DFT results

Ca2LaZn3 (Cmmm); r²SCAN; ρλ product along the least favorable axis 23.1 ×10⁻¹⁶ Ω m²
BaPd6Ag6 (Immm); r²SCAN; Fermi-level DOS projected onto Ba 5d orbitals (per eV per Ba atom) 0.24; Fermi-level DOS projected onto Pd 4d orbitals (per eV per Pd atom) 0.41; Fermi-level DOS projected onto Ag 4d orbitals (per eV per Ag atom) 0.040
Sc4IrAu2 (R-3m); r²SCAN; reflectivity at 450 nm 33 %; reflectivity at 550 nm 44 %; reflectivity at 633 nm 54 %; reflectivity at 650 nm 55 %
Zr2Co3Ni (R-3m), -0.75% biaxial strain in the (10-10) plane; optB88-vdW; N(E) within ~0.2 eV of E_F 1.218 states/eV per atom
Mg4Ag5Au (C2/m); r²SCAN; C44 14.1 GPa; C55 41.9 GPa; C66 51.5 GPa; C15 24.8 GPa; C25 -15.3 GPa; C35 -9.5 GPa
CsTlRuCl6 (P312); r²SCAN+rVV10; calculated bandgap 0.8 eV
CoSeS (Pmn2_1); r²SCAN; formation energy -0.4 eV/atom
BaAcSiO3N (Pnma), (001) surface; the study of adsorption in HSE06 (starting from r²SCAN's structures) (remark: at this coverage); DFT-HSE06 adsorption energy of atomic hydrogen 0.42 eV
Cu7PtAu (Imm2), biaxially strained by +2.4% in the (100) plane; r²SCAN; maximum distance from Au to its first-shell neighbors 2.736 Å; strain perpendicular to the (100) plane -2.229 %
Tl3CdNi2F9 (P-3m1); r²SCAN+U; hole effective mass in the ab plane 2.8 m0; effective mass of holes in the c direction 3.6 m0
LaYPd2Ga2 (P-3m1); r²SCAN; Ga quadrupolar coupling constant C_Q (absolute value) 58.2 MHz; highest Ga NQR frequency 29.1 MHz
Cs3Bi2Br9 (P-3m1); HSE06, corrected for spin-orbit coupling; calculated E_g^dir 2.48 eV; vs measured: optical gap 2.84 eV (spectroscopic ellipsometry)
NaAg2AlH6 (Fm-3m); r²SCANh; calculated direct band gap 2.119 eV
Pd3ScO6 (Cmmm); r²SCAN; mean interband ε″ (800–2500 nm) 4.3
MgTaV2O6 (P1); r²SCAN+U (remark: without LO-TO splitting); highest phonon wavenumber at q = 0 (without LO–TO splitting) 706 cm^-1
Pd2O3 (Cmmm); r²SCAN; reflectivity at 450 nm 39 %; reflectivity at 550 nm 43 %; reflectivity at 633 nm 49 %; reflectivity at 650 nm 51 %
AuCl (I4_1/amd); r²SCAN+rVV10; formation energy -0.3 eV/atom; vs measured: formation enthalpy -0.18 eV/atom (298.15 K)
KPb2InCl6 (R3); HSE; calculated bandgap 3.6 eV
CuCoGaF6 (P-31c), 300 K; r²SCAN+U; median MFP of heat-carrying phonons 3.5 nm; median group velocity of heat-carrying phonons 1.9 km/s; κ-weighted median phonon relaxation time 1.5 ps
BaCa3Si10O6N12 (P1); r²SCAN (remark: signs depend on the cell's orientation); ionic contribution to the Pockels coefficient r31 0.47 pm/V; ionic contribution to the Pockels coefficient r53 0.28 pm/V; ionic contribution to the Pockels coefficient r52 0.32 pm/V; ionic contribution to the Pockels coefficient r51 -0.34 pm/V; ionic contribution to the Pockels coefficient r33 -0.16 pm/V; ionic contribution to the Pockels coefficient r63 0.17 pm/V
Ba5(BO3)3F (Pnma); r²SCAN; lattice parameter a 7.632 Å; cell parameter along the b axis 14.839 Å; unit cell dimension c 10.306 Å; vs measured: a = 7.608, b = 14.83, c = 10.287 Å (orthorhombic, Sr5(BO3)3F type, Pnma setting, X-ray diffraction, on the paper's own axes)
Hf5ZrN5 (C2/m), neutral V_{N} center, under nitrogen-rich conditions; r²SCAN; defect formation enthalpy ΔH_f 3.7 eV
fcc Cu(110)/hexagonal AlN(11-20) junction; r²SCAN+rVV10; smallest cross-interface atomic separation 2.00 Å; interfacial dipole shift 0.354 eV
zinc blende CuCl (F-43m); r²SCAN; piezoelectric stress coefficient e_33 maximized over crystal orientation 0.54 C/m2; largest longitudinal piezoelectric charge coefficient 20.5 pC/N; maximum shear piezoelectric charge constant 35.5 pC/N; magnitude of the hydrostatic piezoelectric coefficient d_h 0.0 pC/N; maximum g_33 over all directions 262 mV m/N; maximum piezoelectric coupling k² for the thickness mode 6.0 %